Simulation summary

Within r²SCAN+U, Rb2NiO3 [P-1] is found to have a computed band gap of 1.02 eV. TiRu [Pm-3m] (on the lattice of ZrRu) was studied in PBE+SOC, where its computed band gap equals 0.00 eV. Experiment gives unstrained TiRu (B2, Pm-3m) a band gap of 0 eV (a metal, no gap). Within WC, AlB2P2As [I-4m2] (+0.5% strain applied along the [001] axis) is found to have a computed band gap of 0.43 eV. Within HSE06, boron oxide [P-4n2] is found to have a computed band gap of 6.97 eV. In experiments on B2O3 (α, hexagonal, P3121), the band gap is 9.0 eV. Within HSE06, KPd2Te3 [R-3m] is found to have a computed band gap of 0.52 eV. Within HSE06@PBE, Zn2GeS4 [I-42m] is found to have a computed band gap of 3.52 eV. K2(NH3)H2 [Cm] was studied in HSE06, where its computed band gap equals 4.44 eV. Mg4CdZnN4 [I212121] was studied in r2SCAN, where its computed band gap equals 0.95 eV. Within r2SCAN, La2MnAs2S [Cmcm] is found to have a computed band gap of 0.00 eV. Sr2NbO3N [Cmc21] was studied in HSE06, where its computed band gap equals 2.46 eV. Within r2SCAN, Y4SbTe3 [Pm-3m] is found to have a computed band gap of 0.00 eV. Nb6Mo2C7 [P4332] was studied in r2SCAN, where its computed band gap equals 0.00 eV. Within HSE06, IrSbTe [P213] is found to have a computed band gap of 1.22 eV. Within GW (G0W0@PBE), hexagonal potassium antimonide (remark: doubtful: differences from other cells or methods may come from unequal k-meshes, smearings or other settings) is found to have a computed band gap of 0.83 eV. Experimentally, it has a band gap of 1.1 eV (α). potassium tetrachloroplatinate [P4/mmm] was studied in HSE06, where its computed band gap equals 3.29 eV. wurtzite ZnTe [P63mc] was studied in WC, where its computed band gap equals 1.23 eV. In the lab, ZnTe (P63mc) shows a band gap of 2.3 eV (nanostructure, micro-photoluminescence of single nanowires at room temperature). Within HSE06, CsCl-type rubidium hydride is found to have a computed band gap of 3.38 eV. When RbH (Fm-3m) is measured, the optical gap is 4.91 eV (at an unstated temperature, by optical transmission). Within HSE06, NaMgCl3 [R-3] is found to have a computed band gap of 6.87 eV. Cs4Br9Cl3 [R3m] was studied in DD-r²SCANH with spin-orbit coupling, where its computed band gap equals 4.23 eV. CaZn2As2 [P-3m1] (pressure: 2 GPa) was studied in PBEsol, where its computed band gap equals 0.51 eV. Within HSE06, SrZn2Sb2 [P-3m1] is found to have a computed band gap of 0.38 eV. When SrZn2Sb2 (P-3m1) is measured, the band gap is 0.27 eV (polycrystal, thermal gap from the Seebeck maximum). Within GFN1-xTB (tight binding), boron nitride [P-6m2] (under biaxial strain of -3% in the (0001) plane) is found to have a computed band gap of 4.21 eV. As measured, unstrained BN (P-6m2) has an optical gap of 6.04 eV (deep-UV cryogenic micro-photoluminescence of the exciton). Within GW (G0W0@PBEsol), In3GaP4 [P-43m] (under biaxial strain of -3% in the (001) plane) is found to have a computed band gap of 1.41 eV. In experiments on In0.75Ga0.25P (P63mc), the band gap is 1.6 eV (nanostructure, 10 K, photoluminescence assigned to band-to-band emission). LaPt3B2 [P6/mmm] was studied in r2SCAN, where its computed band gap equals 0.00 eV. Rb2ZnNiCl6 [P-3m1] was studied in PBEsol, where its computed band gap equals 1.18 eV. Within HSE06, GaAlTe2 [Pmn21] is found to have a computed band gap of 1.46 eV. Within PBE, Ga2PAs [P3m1] is found to have a computed band gap of 0.70 eV. In experiments on Ga2PAs (alloy, F-43m), the band gap is 2.0 eV (300 K). Within SCAN, Ge3Si [P-4m2] is found to have a computed band gap of 0.46 eV. zinc-blende GaAs [F-43m] (+3% uniaxial strain along [001], other dimensions held) was studied in PBE0, where its computed band gap equals 1.61 eV. In experiments on unstrained GaAs (F-43m), the band gap is 1.42 eV (300 K, bulk). Within DD-r²SCANH with spin-orbit coupling, bismuth arsenate [I41/amd] is found to have a computed band gap of 4.87 eV. Cs3GaSe3 [P21/c] was studied in HSE06, where its computed band gap equals 3.26 eV. CsCuZrSe3 [Cmcm] was studied in HSE06, where its computed band gap equals 1.08 eV.